Computed values

| Formula | Space group | System | Method | Remark | Theoretical bandgap [eV] | observed |
|---|---|---|---|---|---|---|
| rock salt tin telluride | Fm-3m | on the r2SCAN structure | QSGW with the vertex | - | 0.36 | band gap = 0.18 eV (rock salt) |
| orthorhombic BaZnOSe | Cmcm | - | HSE06 | - | 3.01 | - |
| orthorhombic ZrFeSi | Pnma | no spin | r2SCAN+rVV10 | - | 0.00 | - |
| tetragonal Cu$_2$PdGeS$_4$ | I-42m | - | r²SCAN | - | 0.00 | - |
| Sr3Cu6Ga5 | Immm | - | r²SCAN | - | 0.00 | - |
| orthorhombic Ca$_2$SnO$_4$ (calcium orthostannate) | Pbam | -3% biaxial strain in the (001) plane | PBEsol | - | 2.88 | unstrained Ca2SnO4 (Pbam): band gap = 5.05 eV |
| tetragonal Cd$_3$BeO$_4$ | I-42m | - | HSE06 | - | 1.74 | - |
| trigonal La$_6$Ge$_3$S$_{14}$ | P3 | - | r²SCAN | - | 1.50 | - |
| C8H6Se2 | P21/c | at 4 GPa | HSE06+D3 | - | 2.92 | - |
| orthorhombic FeCo$_3$Pd$_3$ | Imm2 | - | LDA | - | 0.00 | - |
| triclinic C$_{15}$Bi$_2$O$_{15}$W$_3$ | P-1 | - | HSE06 | - | 2.70 | - |
| monoclinic AgAlP$_2$Se$_6$ | C2 | - | HSE06 | - | 1.99 | AgAlP2Se6 (monoclinic): band gap = 2.42 eV |
| hexagonal LaIrGe | P6$_3$/mmc | - | r²SCAN | - | 0.00 | LaIrGe (tI12 (LaPtSi), I41md): band gap = 0 eV (a metal, no gap) |
| monoclinic K$_2$SmYO$_4$ | P2/m | - | HSE06 | 4f levels left out | 5.38 | - |
| monoclinic C$_4$H$_{14}$Cl$_2$N$_2$O$_6$Zn | C2/c | - | HSE06 | - | 6.16 | - |
| hexagonal Ti$_3$Zr$_3$VBi$_2$ | P-62m | on the lattice of Hf3Zr3VBi2 | HSE06 | - | 0.00 | - |
| monoclinic C$_6$H$_{11}$N$_9$O$_{10}$ | P2$_1$ | - | HSE06 | - | 3.54 | - |
| tetragonal Li$_2$AcUF$_8$ | I-4 | - | HSE06 | - | 2.91 | - |
| 4H-tin disulfide | - | - | HSE06 | - | 2.16 | band gap = 2.22 eV (4-layer polytype, optical absorption) |
| orthorhombic SrPtNi | Imma | - | PBEsol | - | 0.00 | - |
| Sn7Nb12O44 | P-1 | - | r²SCAN | - | 3.11 | - |
| tetragonal CSe$_2$ (carbon diselenide) | P4$_2$/mnm | at 2 GPa | LDA | - | 1.14 | - |
| RhGaSb | F-43m | (110) surface, 6.5 Å film | PBEsol | - | 0.00 | - |
| monoclinic ZnTeSe$_2$ | C2/m | on the lattice of HgTeSe2 | sX-LDA | - | 0.40 | - |
| tetragonal LaAu$_4$ | I4/mmm | (001) face, 7.2 Å film | r2SCAN+SOC | - | 0.00 | - |
| monoclinic YLu$_2$F$_3$Br$_6$ | C2/m | -1% uniaxial strain along [001] | HSE06+D3(BJ) | - | 4.85 | - |
| Mg4LaY | F-43m | - | HSEsol | - | 0.00 | - |
| CoPdNi2 | I-4m2 | (100) surface, 3.6 Å film | HSE06 | - | 0.00 | - |
| monoclinic La$_2$CoGeN | P2$_1$/m | - | r²SCAN | - | 0.00 | - |
| ScZrPSe | R3m | - | LDA | - | 0.00 | - |
| rhombohedral TlSbF$_6$ (thallium hexafluoroantimonate) | R-3m | started as R-3m | LDA | - | 2.88 | - |
| Sr2Bi2S5 | Pnma | - | G0W0 with spin-orbit coupling | - | 1.63 | - |